DFT results

compound & symmetry & case & functional & remark & result & experimental value \\
\hline
tetragonal YHfRuIr & I4/mmm & - & DFT-PBEsol & - & longitudinal speed of sound in a polycrystal 4.458 km/s; transverse speed of sound in a polycrystal 2.268 km/s; elastic Debye temperature 288.9 K & - \\
γ-GaSe & R3m & - & r²SCAN and r²SCAN+rVV10 & signs depend on the cell's orientation & ions' part of the Pockels coefficient (r22) 0.09 pm/V; ions' part of the Pockels coefficient (r33) 0.11 pm/V; ions' part of the Pockels coefficient (r51) 0.04 pm/V; ions' part of the Pockels coefficient (r13) 0.03 pm/V & - \\
tetragonal Li$_4$CuV$_5$O$_{15}$Cl & P4 & - & r²SCAN+U & - & volume 14.1 Å³ per atom & - \\
ZrFeSi & P4/nmm & - & DFT-r2SCAN & - & shear modulus 85.2 GPa; Young's modulus 214 GPa; Poisson ratio 0.26; density 6.20 g/cm³; hydrostatic bulk modulus 147 GPa; universal anisotropy index 1.2 & - \\
orthorhombic SrCa$_2$Au$_2$ & Cmc2$_1$ & - & DFT-r2SCAN & - & states at the Fermi level per eV per atom of its element (Sr 4d) 0.54; states at the Fermi level per eV per atom of its element (Ca 3d) 0.44; states at the Fermi level per eV per atom of its element (Au 5d) 0.025 & - \\
tetragonal AgZn$_2$GaSe$_4$ & I$\bar{4}$2m & zinc-on-silver antisite (Zn$_\text{Ag}$), growth conditions most conducive to defect formation & r²SCAN with HSE06 band edges & - & formation energy with Fermi level in mid gap 0.15 eV & - \\
trigonal PtAu$_2$ & P$\bar{3}$m1 & - & DFT-r2SCAN & - & elastic constant (C11) 266 GPa; elastic constant (C12) 158 GPa; elastic constant (C13) 157 GPa; elastic constant (C33) 247 GPa; elastic constant (C44) 23.3 GPa; elastic constant (C14) -9.7 GPa & - \\
monoclinic K$_2$Ti$_4$O$_9$ & C2/m & temperature: 300 & DFT-HSE06 & - & lattice thermal conductivity in its best direction at 300 K by the Boltzmann equation in HSE06 3.79 W/(m K); mean lattice thermal conductivity with one isotope of each element at 300 K by the Boltzmann equation in HSE06 2.28 W/(m K); share of the heat-carrying phonons' scattering that is by four-phonon collisions at 300 K by the Boltzmann equation in HSE06 12.0 %; free path beyond which half of the heat is carried at 300 K by the Boltzmann equation in HSE06 3.9 nm; lattice thermal conductivity along a at 300 K by the Boltzmann equation in HSE06 1.05 W/(m K); lattice thermal conductivity along b at 300 K by the Boltzmann equation in HSE06 3.79 W/(m K) & - \\
TaNi2AlGe2 & I4mm & - & DFT-PBEsol & doubtful: the cell and its end members may not have kept one structure & energy of mixing from TaNi2Al3 and TaNi2Ge3 in the P4/mmm structure -18.36 meV/atom & - \\
Yb6NpO12 & R-3 & - & DFT-r2SCAN & - & site moments (Yb) 0.91 μB; site moments (Np) 1.02 μB & - \\
tetragonal La$_5$AgS$_8$ & I$\bar{4}$ & - & r²SCAN shifted to the HSE06 gap & - & refractive index at long wavelengths 2.65; electronic permittivity 7.05; refractive index at 589 nm 2.86; birefringence at long wavelengths 0.009; birefringence at 589 nm 0.025; onset of direct absorption at 1 per μm 2.86 eV & - \\
orthorhombic Mo$_2$CuNi & Pmm2 & - & PET-OMat-S (machine-learned potential) & - & volume 13.5 Å³ per atom & - \\
orthorhombic CsPbBr$_3$ & - & - & r²SCAN-L & - & volume 40.2 Å³ per atom & volume 39.83 Å³/atom (diffraction) \\
zinc-blende ZnS & F-43m & - & PBEsol with ACBN0's U's & - & mean U of the most electronegative anion's p shell by ACBN0 4.6 eV & - \\
P4/nmm WO3(001) on R-3 La4Ti3O12(10-14) & - & - & r²SCAN+rVV10 with HSE06 band edges & - & valence offset (film less substrate) -0.749 eV; conduction offset (film less substrate) -3.58 eV & - \\
rhombohedral CaPd$_3$ & R$\bar{3}$m & - & DFT-r2SCAN & - & resistivity times mean free path along worst axis 26.5 ×10⁻¹⁶ Ω m² & - \\
orthorhombic W$_2$RhB$_2$ & Immm & - & DFT-r2SCAN & - & states at the Fermi level 0.33 per eV per atom & - \\
cubic Ca$_6$ZrO$_8$ & Fm$\bar{3}$m & - & DFT-r2SCAN & - & mean linear thermal expansion at 300 K in the full quasi-harmonic approximation by r2SCAN 11.8 10⁻⁶/K; share of the positive part of the expansion at 300 K that modes with a negative Grüneisen parameter cancel, by r2SCAN 0.00 % & - \\
Ti₆IrBi & Pm-3 & at p = 3 GPa & vdW-DF-C09 & - & calculated band gap 0.00 eV & - \\
Y3Sb2Se & P-3m1 & - & r²SCAN+rVV10 & - & states at the Fermi level per eV per atom of its element (Y 4d) 0.44; states at the Fermi level per eV per atom of its element (Sb 5s) 0.003; states at the Fermi level per eV per atom of its element (Sb 5p) 0.087; states at the Fermi level per eV per atom of its element (Se 4p) 0.051 & - \\
PtAs2 & Pnnm & - & DFT-r2SCAN & - & plasma frequency 2.18 eV; rms Fermi velocity 6.22 ×10⁵ m/s; resistivity times mean free path 66.4 ×10⁻¹⁶ Ω m²; lowest plasma frequency 2.07 eV; highest plasma frequency 2.33 eV; resistivity times mean free path along best axis 58.1 ×10⁻¹⁶ Ω m² & - \\
monoclinic Nb$_2$WS$_4$Se$_2$ & Cm & 2D sheet, thickness 1 layer & rVV10 & - & cleavage energy 0.48 J/m² & - \\
Pm-3m NiAl(110) on C2/m ZnV2O6(001) & - & - & r²SCAN+rVV10 with HSE06 band edges & this method failed a lab check: a barrier's change between two metals on one substrate & electron barrier 0.55 eV; hole barrier 3.03 eV & - \\
hexagonal Zr$_6$NiAu$_2$ & P$\bar{6}$2m & - & DFT-r2SCAN & - & volume 20.3 Å³ per atom & - \\